Calculated properties

Q: What does r2SCAN-L give for tetragonal Co2NiTa (space group P4/mmm, no. 123)?
A: The atomic volume is 12 Å³/atom.

As measured, C10H6N4O4 (Fmmm) at ambient pressure has a volume of 9.86 Å³/atom (293 K, diffraction).
Task: estimate the PET-MAD-S 1.6+D3(BJ) (machine-learned potential) result for orthorhombic C10H6N4O4 (space group Fmmm, no. 69) (pressurized to 1 GPa).
Answer: atomic volume 9 Å³/atom

Task: estimate the r²SCAN result for tetragonal AuGa3La (space group I4mm, no. 107).
Answer: atomic volume 21 Å³/atom

Q: What does r²SCAN give for monoclinic BaPd2Sn2 (space group P2_1/m, no. 11)?
A: The atomic volume is 25 Å³/atom.

Task: estimate the r2SCAN+rVV10 result for triclinic C17H18N2O (space group P-1, no. 2).
Answer: atomic volume 9 Å³/atom

Q: What does PET-MAD-S 1.6 (machine-learned potential) give for KSbTe2 (space group R3m)?
A: The atomic volume is 36 Å³/atom.

Q: What does r²SCAN give for Sc4Pt5Ag (space group P4/mmm)?
A: The atomic volume is 17 Å³/atom.

In experiments on unstrained Ir3Nb (Pm-3m), the volume is 14.72 Å³/atom (diffraction).
Q: What does HSE06 give for Cu3Au-type Ir3Nb (under uniaxial strain of +2% in the [111] direction)?
A: The atomic volume is 15 Å³/atom.

Task: estimate the HSE06 result for triclinic Cu3Nb2O8 (space group P-1, no. 2).
Answer: atomic volume 12 Å³/atom

In the lab, C4H4N6O2 (P21/c) shows a volume of 10.34 Å³/atom (296 K, diffraction).
Task: estimate the r2SCAN+rVV10 result for monoclinic C4H4N6O2 (space group P2_1/c, no. 14).
Answer: atomic volume 9 Å³/atom

Task: estimate the r²SCAN result for monoclinic GaH3Li (space group P2_1/c, no. 14).
Answer: atomic volume 12 Å³/atom

Q: What does r2SCAN+rVV10 give for rhombohedral F6NiZn (space group R-3, no. 148)?
A: The atomic volume is 11 Å³/atom.

Measurements on unstrained PSc (Fm-3m) find a volume of 18.74 Å³/atom (diffraction).
Q: What does r²SCAN give for hexagonal PSc (space group P-6m2, no. 187) (under uniaxial strain of +1.5% in the [11-20] direction)?
A: The atomic volume is 20 Å³/atom.

Task: estimate the r²SCAN result for orthorhombic InIr2Y6 (space group Immm, no. 71).
Answer: atomic volume 26 Å³/atom

Task: estimate the r2SCAN+rVV10 result for monoclinic BiNa2Tl3 (space group C2/m, no. 12).
Answer: atomic volume 28 Å³/atom

Task: estimate the r2SCAN+rVV10 result for monoclinic In22MoS6ScSe30 (space group Cm, no. 8).
Answer: atomic volume 25 Å³/atom

Q: What does r2SCAN+rVV10 give for monoclinic LaPdScTe3 (space group P2_1/m, no. 11)?
A: The atomic volume is 27 Å³/atom.

Experimentally, Sc2Te3 (Fddd) has a volume of 29.41 Å³/atom (298 K, diffraction).
Task: estimate the r2SCAN+rVV10 result for Sc2Te3 (space group Immm).
Answer: atomic volume 30 Å³/atom

Experimentally, GaN (P63mc) has a volume of 11.52 Å³/atom (diffraction).
Task: estimate the B3LYP result for wurtzite GaN (space group P6_3mc, no. 186).
Answer: atomic volume 12 Å³/atom

Q: What does vdW-DF-C09 give for 2H-Te2W (under uniaxial strain of -0.75% in the [11-20] direction)?
A: The atomic volume is 25 Å³/atom.

Q: What does r²SCAN give for Er2NiCu (space group Amm2)?
A: The atomic volume is 20 Å³/atom.

Task: estimate the r²SCAN result for cubic Al12NbTi3 (space group Im-3m, no. 229).
Answer: atomic volume 16 Å³/atom

Task: estimate the r²SCAN result for a random alloy of CuIn0.375Al0.625Se2 (space group I-42d, no. 122).
Answer: atomic volume 23 Å³/atom

Task: estimate the r2SCAN+rVV10 result for monoclinic K6OS6Si2 (space group P2_1/c, no. 14).
Answer: atomic volume 26 Å³/atom